[r2SCAN+U] C2 Cu1 O6 Sr1 in P-1, no. 2: magnetic moment per atom = 0.10 Bohr magnetons per atom
[r²SCAN] B1 Pt5 Y2 in Cm, no. 8: Y 4d partial density of states at the Fermi level per eV per Y atom = 0.21, Pt 5d partial density of states at the Fermi level per eV per Pt atom = 0.12, B 2p partial density of states at the Fermi level per eV per B atom = 0.18
[r²SCAN] Ba2 Bi1 Er1 O6 in C2/m, no. 12: heat of formation = -2.70 eV/atom
[r²SCAN] Ni7 P2 Sn1 in I4/mmm, no. 139: magnetic moment per atom = 0.03 Bohr magnetons per atom
[r2SCAN+U] Na3 Ni1 O3 in P-1, no. 2: principal EFG component V_zz at the Ni site = -5.89 ×10²¹ V/m², EFG asymmetry parameter η at the Ni site = 0.92, magnitude of the Ni quadrupole coupling constant = 23.1 MHz, highest zero-field quadrupole resonance frequency of the Ni nuclei = 13.1 MHz
[PBEsol ΔSCF, scaled to measurement] Be1 La2 Li4 O8 Si1 in P-42m, no. 111: est. first 4f-to-5d transition energy of Ce(III) in absorption = 3.07 eV
[r2SCAN+rVV10] As1 Ba2 Pb1 Sb1 in P2₁/m, no. 11: average volume per atom = 38.9 A^3/atom
[r²SCAN] Au1 Ga1 Ti1 in P6₃/mmc, no. 194: magnitude of the Ga quadrupole coupling constant = 40.8 MHz, highest zero-field quadrupole resonance frequency of the Ga nuclei = 20.4 MHz
[r2SCAN+rVV10] C13H14MnNO3 in C2: stiffness matrix element C46 = 0.7 GPa
[r2SCAN+U] Ca1 Ge1 Mn1 O4 in Pnma, no. 62: average second-order on-site IFC of Ca atoms = 138 N/m, average second-order on-site IFC of Mn atoms = 130 N/m, average second-order on-site IFC of Ge atoms = 582 N/m, average second-order on-site IFC of O atoms = 216 N/m
[r²SCAN] In7 Pt3 in Im-3m, no. 229, neutral V_{In} defect, site 16f at 0.16 0.16 0.16, In-rich: energy of formation with atoms fixed at their unrelaxed positions = 2.23 eV, change in net magnetic moment = 0.0 Bohr magnetons
[PET-MAD-S 1.6 (machine-learned potential)] Ag1 As1 La1 in P6₃/mmc, no. 194: incompressibility = 69 GPa
[r²SCAN] ScZrSnC in P-3m1: interband ε_2 at 0.5 eV = 30, interband ε_2 at 0.75 eV = 25, interband ε_2 at 1 eV = 21, interband ε_2 at 1.25 eV = 18, interband ε_2 at 1.5 eV = 20, interband ε_2 at 2 eV = 19
[r2SCAN+U] Cs1 I6 Pb1 Pu1 in P312, no. 149: average volume per atom = 54.8 A^3/atom
[r²SCAN] Hf3Pd4Bi4 in I-42m: r2SCAN band gap before spin-orbit correction = 0.29 eV
[r2SCAN+rVV10 and r2SCAN] As4 Se8 Si1 in F-43m, no. 216: Fröhlich polaron constant α of conduction electrons = 0.474, binding energy of the electron polaron = 10 meV, electron-polaron mass m_pol = 0.23 m_e, Fröhlich coupling constant α for holes = 0.809, polaron binding energy for holes = 18 meV, m_pol (holes) = 0.67 m_e